Simulation summary

crystal, symmetry, system, functional, calculated band gap [eV], expt.
AgCoTeO6, Cc, -, HSE06, 1.68, -
C4H6Cl10Si4, P-1, at 4 GPa, DD-RSH-CAM, 7.82, -
HfZrCuZn, P4mm, on the lattice of HfZrPdZn, HSE06, 0.00, -
SnSi7, I-42m, at 4 GPa, r2SCAN, 0.57, -
Rb3Cu8Se6, C2/m, -, r2SCAN, 0.00, "band gap = 0 eV (metallic, no gap)"
CrB-type tantalum monoboride, -, +3% shear strain between [100] and [010], LDA, 0.00, "unstrained TaB (Cmcm): band gap = 0 eV (a metal, no gap)"
Cl8Li2PuSr, #10, -, r2SCAN+rVV10, 1.18, -
IrNbO6Sr2, #225, -, PBEsol, 1.47, -
CNiZr, #189, -, HSE06, 0.00, -
C2FeO6Rb, #148, -, HSE06, 3.54, -
YScTa, I4mm, -, PBEsol, 0.00, -
Cd2S5SeZn4, #1, +1% uniaxial strain along [001], DD-RSH-CAM, 3.21, -
defect chalcopyrite mercury gallium selenide, -, on the r2SCAN+rVV10 structure, HSE06, 1.90, band gap = 1.95 eV
GaMnNb, #107, on the lattice of VMnGa, WC, 0.00, -
Cu4SSeTe2, #156, "+3% biaxial strain in the (10-10) plane, other dimensions held", HISS+SOC, 0.00, -
Au2Si, #33, -, r2SCAN, 0.00, -
calcium thiogallate, #66, -, DD-RSH-CAM with spin-orbit coupling, 4.45, "CaGa2S4 (orthorhombic, Fddd): band gap = 4.2 eV"
Be2F8KTl3, #164, -, HSE06, 5.66, -
Fe2LaO6Sr, #225, -, HSE06, 0.00, -
NaGeS2, P2/m, -, HSE06, 2.02, -
FIOPb2, #67, -, LDA, 2.13, -
Cl2Li5PS4, #38, -4.5% uniaxial strain along [010], PBEsol, 2.43, -
Ag2ZnGeS4, Pc, -, HSE06, 2.29, "Ag2ZnGeS4 (tetragonal, I-42m): band gap = 2.5 eV"
K3TlCl6, P21/c, -, HSE06, 3.95, -
CrPS2Se2, #12, -, HSE06, 1.95, -
Co2Rh(100) slab, #129, 3.9 Å film, r2SCAN, 0.00, -
germanium nitride, #62, -, HSE06, 3.05, -
Cs2HgS8U3, #8, -, HSE06, 1.17, -
HfNa2NiO4, #10, -, HSE06, 4.85, -
Cs4Ga2Se5, #2, -, r2SCAN+rVV10, 2.68, -
Lu3CuO6, P-1, -3% uniaxial strain along [010], WC, 0.15, -
wurtzite-derived BeCN2, -, -, HSE06, 6.91, -